GW (G₀W₀@r2SCAN) predicts that AlGaN₃Sc (Imm2) (at 7.5 GPa) has a computed bandgap energy of 3.10 eV.
hybrid DFT (HSE06) predicts that I₃LiY (P2₁/m) has a computed bandgap energy of 0.89 eV.
rev-vdW-DF2 predicts that ordered SiS₁.₅Se₀.₅ (P1̄) (P-1 order with 50% unlike pairs) has a computed bandgap energy of 2.18 eV.
r2SCAN+U+rVV10 gives I₃LiMn (C2/m) a computed bandgap energy of 3.53 eV.
r2SCAN+rVV10 gives Bi₆I₁₂PbPt (R3̄) a computed bandgap energy of 1.40 eV.
hybrid DFT (HSE06) gives LiNiO₂ (C2/m) a computed bandgap energy of 2.39 eV. As measured, LiNiO2 (R-3m) has a band gap of 0.4 eV (powder).
hybrid DFT (HSE06) predicts that LiMo₂O₈ScW (Cmc2₁) has a computed bandgap energy of 2.44 eV.
hybrid DFT (HSE06) gives Al₂H₃O₇V (C2/m) a computed bandgap energy of 5.19 eV.